Simulation summary

* Fr<sub>5</sub>TlF<sub>6</sub> in C2/m: DFT (r2SCAN) r2SCAN band gap without spin-orbit coupling 5.16 eV
* AuPSe4 in P-1: DFT (r2SCAN) r2SCAN band gap without spin-orbit coupling 1.05 eV
* Ba<sub>3</sub>LaBiS<sub>6</sub> in R-3c: DFT (r2SCAN) r2SCAN band gap without spin-orbit coupling 2.35 eV
* K2Po in Fm-3m: DFT (r2SCAN) r2SCAN band gap without spin-orbit coupling 2.09 eV
* Na<sub>4</sub>TaNb<sub>3</sub>N<sub>8</sub> in R-3m: DFT (r2SCAN) r2SCAN band gap without spin-orbit coupling 1.34 eV
* CaMg<sub>6</sub>ZnO<sub>8</sub> in P4/mmm: DFT (r2SCAN) r2SCAN band gap without spin-orbit coupling 3.49 eV
* ZrIrCuSn in F-43m: DFT (r2SCAN) r2SCAN band gap without spin-orbit coupling 0.30 eV
* BiCuGe2S6 in C2/c: DFT (r2SCAN) r2SCAN band gap without spin-orbit coupling 1.08 eV
* Cs<sub>2</sub>RbCaF<sub>5</sub> in Immm: DFT (r2SCAN) r2SCAN band gap without spin-orbit coupling 6.27 eV
* LiF<sub>3</sub> in R-3m: DFT (r2SCAN) r2SCAN band gap without spin-orbit coupling 2.53 eV
* SrP<sub>4</sub> in P2<sub>1</sub>/c: DFT (r2SCAN) r2SCAN band gap without spin-orbit coupling 0.38 eV
* spinel Lu<sub>2</sub>CdS<sub>4</sub>: DFT (r2SCAN) r2SCAN band gap without spin-orbit coupling 1.56 eV; vs measured: band gap = 2.5 eV (powder, 300 K, optical)